Mg6IrAg3 (P21/m) / r2SCAN meta-GGA / bare plasma frequency ωpl 5.03 eV / Fermi-surface rms average of vF 7.37 ×10⁵ m/s / ρ·λ 15.3 ×10⁻¹⁶ Ω m² / min. plasma freq. 4.47 eV / largest intraband plasma frequency 5.75 eV / best-axis ρλ 12.0 ×10⁻¹⁶ Ω m²
BaSe(100) with a RbIO3(11-20) overlayer / r2SCAN+rVV10 / separation work 0.443 J/m² / shortest nearest-neighbour distance across the interface 2.64 angstrom / interface dipole potential step ΔV 0.0111 eV
Mg4SSe2Te (R3m) / vdW-DF-C09 (remark: doubtful: it includes the strain energy of another functional's geometry) / ΔHf -1.24 eV/atom
GePo3O8 (Ia-3) / HSE06 hybrid DFT / high-frequency relative permittivity 5.19 / min. optical phonon freq. (Γ point) 64 cm-1 / highest phonon frequency at Γ with the non-analytical term correction 773 cm-1
Ga4Al2As3Bi3 (P3m1), on the lattice of Ga4Al2As3Sb3 / r2SCAN meta-GGA / average nearest-neighbour interatomic distance 2.508 angstrom / Bi-site bond length averaged over the 4 nearest neighbours 2.644 angstrom
CaAg2SnS4 (100) (I-42m), 15.3 Å film / sX-LDA / calculated lowest direct band-gap energy E_dir 1.996 eV
HfMoIr6 (P4/mmm) / r2SCAN meta-GGA / bare plasma frequency ωpl 5.12 eV / Fermi-surface rms average of vF 6.73 ×10⁵ m/s / ρ·λ 13.7 ×10⁻¹⁶ Ω m² / min. plasma freq. 5.11 eV / largest intraband plasma frequency 5.14 eV / best-axis ρλ 13.6 ×10⁻¹⁶ Ω m²
α-MoTe2, +2% uniaxial strain along [0001] / rVV10 / lowest optical phonon frequency at Γ (imaginary shown as negative) 19.72 cm-1 / mean κ_lat (T = 300 K) 14.29 W/m·K / lattice thermal conductivity perpendicular to the c axis at 300 K 20.68 W/m·K / directionally averaged lattice thermal conductivity at 300 K without isotope scattering 15.10 W/m·K [experimental value: unstrained MoTe2 (P63/mmc): thermal conductivity = 2.5 W/(m K) (single crystal, along c, 300 K, TDTR), thermal conductivity = 19 W/(m K) (single crystal, in the basal plane, 300 K, beam-offset TDTR)]
CaNb11Au4 (Cc), far pair / r2SCAN meta-GGA / D(E) averaged from about 0.4 eV below to about 0.4 eV above EF 0.956 states/eV per atom / defect–defect interaction energy (negative if attractive) -0.011 eV
TeO3 (P6322) / r2SCAN meta-GGA / conduction-band Fröhlich electron–phonon coupling constant 0.855 / polaron binding energy for electrons 62 meV / polaron mass for electrons 0.28 m0 / effective longitudinal optical phonon frequency 72 meV
YCuMgSe3 (P21/m) / r2SCAN meta-GGA / average on-site force constant of Y 104 N/m / average on-site force constant of Cu 70 N/m / average on-site force constant of Mg 62 N/m / average on-site force constant of Se 100 N/m
LaAs2P3 (P21/m), La vacancy, in the growth that favours it most / r2SCAN with HSE06 band edges / energy of defect formation with the Fermi level at the gap centre 1.68 eV
AgCrO4 (P21/c) / HSE06 hybrid DFT / calculated band-gap energy 1.66 eV
wurtzite ZnO (P63mc), substitutional Ga on the Zn site paired with the Zn vacancy / HSE06 hybrid DFT / pair binding energy (energy released on pairing) for Ga_Zn^+ + V_Zn^0 -> (Ga_Zn-V_Zn)^+ 0.43 eV / pair binding energy (energy released on pairing) for Ga_Zn^+ + V_Zn^- -> (Ga_Zn-V_Zn)^0 0.75 eV / pair binding energy (energy released on pairing) for Ga_Zn^+ + V_Zn^2- -> (Ga_Zn-V_Zn)^- 1.06 eV
Au(111) coating on matlockite-structured BiOCl(001) / r2SCAN+rVV10 / film–substrate separation 3.10 angstrom
Mg2Ni3P (R-3m) / r2SCAN meta-GGA / EPC constant λ 0.34 / relative contribution of the three lowest phonon branches to λ 22 % / superconducting transition temperature 0.00 K / anisotropic superconducting transition temperature 0.34 K / renormalized Sommerfeld coefficient γ0(1 + λep) 9.8 mJ/(K² mol of formula units) / N(EF) for both spins 0.52 per eV per atom
Ca3AlAs3 (Pnma) / r2SCAN meta-GGA / root mean square displacement (RMSD) of As along the crystallographic a axis at 298 K 0.092 angstrom / rms vibrational amplitude of As in the b direction at 298 K 0.086 angstrom / square root of the c-axis mean-square displacement (MSD) of As at 298 K 0.095 angstrom
ZrTiS6 (P-1) / HSE06+D3(BJ) / calculated band-gap energy 1.48 eV
βII-Li2FeSiO4 / r2SCAN+U / zz component of the Li electric-field-gradient tensor in its principal axis system 0.038 ×10²¹ V/m² / electric field gradient asymmetry η at the lithium nucleus 0.85 / absolute value of eQV_zz/h at the lithium nucleus 0.037 MHz / highest nuclear quadrupole resonance frequency of lithium 0.021 MHz / zz component of the Fe electric-field-gradient tensor in its principal axis system 13.5 ×10²¹ V/m² / electric field gradient asymmetry η at the iron nucleus 0.99
zincblende MgTe / PBEsol, with HSE06's band energies / hole momentum relaxation time 19 fs / μh (best axis, full matrix elements) 38 cm²/Vs / magnitude of the Seebeck coefficient at a hole concentration of 10¹⁸ cm⁻³ in that model 490 μV/K / hole DOS effective mass from the HSE06 band structure 1.42 m0 / μ(m*_DOS/m0)^(3/2) for electrons 110 cm²/Vs / hole weighted mobility μw (mobility × DOS mass^(3/2)) 64 cm²/Vs
Na2Cr2NpS6 (C2/m) / r2SCAN meta-GGA / C46 6.0 GPa
Ba4SbPO (I4mm) / r2SCAN+rVV10 / calculated smallest direct gap 0.91 eV / calculated band gap with SOC 0.79 eV
Ca2Ni3Ge5 (Ibam) / r2SCAN meta-GGA / hyperbolic bandwidth 0.00 eV / absorptive part ε2 of the interband dielectric function averaged from 800 to 2500 nm 39
NiAs-type MnSb (P63/mmc), (11-20) surface / r2SCAN meta-GGA / surface energy 0.92 J/m²
Fe2Pd6Cu (Fmmm) / r2SCAN meta-GGA / orbital-resolved DOS at EF for Fe 3d (eV⁻¹ per Fe atom) 0.93 / orbital-resolved DOS at EF for Pd 4d (eV⁻¹ per Pd atom) 0.31 / orbital-resolved DOS at EF for Cu 3d (eV⁻¹ per Cu atom) 0.16
Sr2Sn(001) with a Xe(100) overlayer / r2SCAN+rVV10 / separation work 0.135 J/m² / shortest nearest-neighbour distance across the interface 3.64 angstrom / interface dipole potential step ΔV -0.543 eV
Sr2NiO4 (I4/mmm) / r2SCAN meta-GGA / ΔHf -2.19 eV/atom
WCo2Rh (Amm2) / r2SCAN meta-GGA / orbital-resolved DOS at EF for W 5d (eV⁻¹ per W atom) 0.35 / orbital-resolved DOS at EF for Co 3d (eV⁻¹ per Co atom) 0.57 / orbital-resolved DOS at EF for Rh 4d (eV⁻¹ per Rh atom) 0.32
C20H24F6N6O2Si (P-1) / r2SCAN+rVV10 shifted to the HSE06 gap / lowest photon energy with direct absorption coefficient α_dir ≥ 1 μm⁻¹ 3.72 eV / calculated energy difference ΔE (absorption onset minus band gap) 0.07 eV / lowest photon energy with direct absorption coefficient α_dir ≥ 10 μm⁻¹ 3.76 eV / direct optical absorption coefficient α at λ = 589 nm 0.00 per μm / ideal solar cell efficiency η (thickness L = 0.5 μm, direct absorption) 0.5 %
tetragonal TbPO4 / r2SCAN meta-GGA (remark: without LO-TO splitting) / highest-frequency Γ mode without LO–TO splitting 1055 cm-1 [experimental value: highest zone-centre phonon = 1049 cm⁻¹ (zircon, single crystal, 298 K, highest Raman-active mode, B1g internal; 11 of 12 expected Raman modes observed, polarized Raman)]
LaAlTa2O8 (P2/m) / HSE06 hybrid DFT / calculated band-gap energy 3.95 eV
NbPt12Al3 (P4/mmm) / HSE06 hybrid DFT / D(E) averaged from about 0.4 eV below to about 0.4 eV above EF 0.356 states/eV per atom